Computed values

compound & symmetry & system & theory & remark & result & observed \\
\hline
As1 Eu4 Se3 & No. 139 & - & r2SCAN+rVV10 & - & resistivity times mean free path along worst axis 50.1 ×10⁻¹⁶ Ω m²; spin polarisation of current 100 % & - \\
F8 Pu2 Rb1 & No. 12 & - & r2SCAN+U & - & magnetisation 0.61 T; spin polarisation at Fermi level 100 % & - \\
Se8 Sn3 Ti1 & No. 164 & - & PET-OMat-S (machine-learned potential) & doubtful: it includes the strain energy of another functional's geometry & formation energy -0.5 eV per atom & - \\
Cu6 Pd12 Ta1 & No. 148 & - & r²SCAN & - & plasma frequency 3.46 eV; rms Fermi velocity 4.40 ×10⁵ m/s; resistivity times mean free path 19.8 ×10⁻¹⁶ Ω m²; lowest plasma frequency 3.14 eV; highest plasma frequency 4.02 eV; resistivity times mean free path along best axis 15.2 ×10⁻¹⁶ Ω m² & - \\
As1 Ba1 Cu1 O1 Sr1 & No. 8 & - & GGA-PBEsol & - & hole mass (harmonic mean over directions) 0.311 m_e; shear modulus (Hill average) 32.35 GPa; Young's modulus (Hill average) 81.48 GPa; highest zone-centre vibration of the computed cell 415.1 cm⁻¹; Poisson's ratio (Hill average) 0.259; longitudinal speed of sound in a polycrystal 4.186 km/s & - \\
HoNiO$_3$ perovskite & No. 62 & - & r²SCAN & 4f levels left out & net moment without 4f moments 1 μB per formula unit; magnetisation without 4f moments 0.22 T & - \\
Au1 Ga1 & No. 62 & - & r²SCAN & - & calculated band gap with spin-orbit coupling 0.00 eV & band gap 0 eV (a metal, no gap) \\
jacobsite (MnFe$_2$O$_4$) & - & - & r2SCAN + spin-orbit coupling & - & orbital moments (spins along a, Mn) -0.003 μB; orbital moments (spins along a, Fe) 0.015 μB & - \\
Fe2 Si1 & No. 164 & +0.75% shear strain between [0001] and [11-20] & HSE & - & calculated band gap 0.0 eV & - \\
Cu2 Ga2 S3 Se1 & No. 5 & S-site vacancy ($\mathrm{V_{S}}$), site 4c at 0.25 0.24 0.25 & r2SCAN with HSE06 band edges & further charges may be stable & zero phonon line (hole capture at charge -1) 1.46 eV; relaxation energy (hole capture at charge -1) 0.32 eV; mean phonon energy (hole capture at charge -1) 17 meV; classical barrier to nonradiative capture (hole capture at charge -1) 1.02 eV; emission peak if radiative (hole capture at charge -1) 1.14 eV; emission width at 300 K (hole capture at charge -1) 0.31 eV & - \\
In1 Nd1 Pt4 & No. 216 & - & r²SCAN & metallic, and in good metals electrons carry most of the heat & bulk over shear modulus 3.18; longitudinal sound speed 3.96 km/s; transverse sound speed 1.86 km/s; mean sound speed 2.10 km/s; Debye temperature 235 K; minimum lattice thermal conductivity 0.61 W/(m K) & - \\
As1 Pd5 Zr1 & No. 123 & - & r²SCAN & - & resistivity times mean free path along worst axis 33.9 ×10⁻¹⁶ Ω m² & - \\
Co1 Ni1 S2 & No. 115 & - & LDA & - & volume 14 Å³ per atom & - \\
Ga1 N3 Sr3 & No. 176 & at 300 K & r²SCAN & - & lattice thermal conductivity 5.2 W/(m K); isotopically pure lattice thermal conductivity 5.3 W/(m K); lattice thermal conductivity in 100 nm grains 3.2 W/(m K); lattice thermal diffusivity 2.8 mm²/s; isochoric heat capacity 1.85 MJ/(m³ K); heat capacity weighted anharmonic linewidth percent of frequency 2.2 & - \\
Cr1 Ge1 Te3 & No. 148 & - & r2SCAN+rVV10 & - & field gradient Vzz (Cr) -0.163 ×10²¹ V/m²; field gradient's asymmetry (Cr) 0.00; quadrupole coupling size (Cr) 0.589 MHz; highest NQR line (Cr) 0.295 MHz; field gradient Vzz (Ge) -5.76 ×10²¹ V/m²; field gradient's asymmetry (Ge) 0.00 & - \\
I1 La1 Ni1 O6 & No. 149 & - & r²SCAN & - & mean on site force constant (La) 153 N/m; mean on site force constant (Ni) 219 N/m; mean on site force constant (I) 854 N/m; mean on site force constant (O) 215 N/m & - \\
Mg1 Mn1 O12 P3 Ti1 & No. 9 & - & r2SCAN+U & - & hole mass (at 4° from the normal to the bc plane) 2.2 m_e; hole mass (along b) 3.9 m_e; hole mass (at 4° from c) 4.3 m_e & - \\
B35 FeGe & - & -3.6% uniaxial strain along [1-100], other dimensions held & PBEsol+SOC & - & density of states within about 0.2 eV of the Fermi level 0.771 states/eV per atom; largest spin moment on one atom 1.569 μB; largest orbital moment on one atom, in size 0.046 μB & unstrained FeGe (hexagonal, P6/mmm): ordered moment 1.67 μB (for Fe, 4.2 K) \\
ordered Ta$_{0.8}$Nb$_{0.2}$W & No. 123 & - & r²SCAN & - & colour CIELAB (L*) 76; colour CIELAB (a*) 4; colour CIELAB (b*) 0.00; colour CIELAB (C*) 4 & - \\
Fe1 Mn3 Si4 Y2 & No. 115 & +3% shear strain between [001] and [110] & PBEsol+DMFT & - & calculated band gap 0.0 eV & - \\
ordered Hf$_{0.25}$Zr$_{0.75}$O$_2$ & No. 121 & mobile electrons & r2SCAN + spin-orbit coupling & - & highest power factor over relaxation time (300 K) 7.2 ×10¹⁰ W/(m K² s); highest power factor over relaxation time (600 K) 26 ×10¹⁰ W/(m K² s); highest power factor over relaxation time (900 K) 43 ×10¹⁰ W/(m K² s) & - \\
MoB2O6 & C2 & - & HSE & - & formation energy -2.2 eV per atom & - \\
Fe2 Ni3 Pt2 & No. 12 & - & r²SCAN & - & log moment slope with log volume 0.57; hydrostatic bulk modulus 211 GPa & - \\
Ca2 Li1 O6 Ru1 & No. 14 & - & r²SCAN & - & site moments (Ru) 0.56 μB & - \\
Al1 Cu1 Se2 (101) surface & No. 84 & 4.2 Å film & GGA-PBEsol & - & surface ionization energy 5.2 eV & - \\
Cu1 Ti5 & No. 65 & - & AM05 & - & density of states within about 0.2 eV of the Fermi level 1.534 states/eV per atom & - \\
Ag1 Ca1 Cs1 Te2 & No. 119 & - & HSEsol & - & calculated smallest direct gap 2.456 eV & - \\
Ga2 O9 P2 Rb2 & No. 2 & - & r2SCAN + spin-orbit coupling & - & valence spin splitting 0.00 meV; valence spin splitting coefficient α 0.00 eV Å; conduction spin splitting 0.00 meV; conduction spin splitting coefficient α 0.00 eV Å & - \\
Ag1 Au4 Mg2 Zn1 & No. 123 & - & r²SCAN & metallic, and in good metals electrons carry most of the heat & electronic thermal conductivity by Wiedemann Franz at 300 K 100 W/(m K); bulk over shear modulus 4.30; longitudinal sound speed 3.41 km/s; transverse sound speed 1.43 km/s; mean sound speed 1.62 km/s; Debye temperature 188 K; minimum lattice thermal conductivity 0.53 W/(m K) & - \\
Cu2 La3 Zn7 & No. 166 & - & r²SCAN & - & field gradient Vzz (Cu) -1.93 ×10²¹ V/m²; field gradient's asymmetry (Cu) 0.00; quadrupole coupling size (Cu) 10.3 MHz; highest NQR line (Cu) 5.14 MHz & - \\
BiPt2Se3 & P-3m1 & - & HSE & - & calculated band gap with spin-orbit coupling 0.00 eV & - \\
S1 Se1 Sn1 & No. 31 & - & MACE-MPA-0+D3(BJ) (machine-learned potential) & - & formation energy -0.5 eV per atom & - \\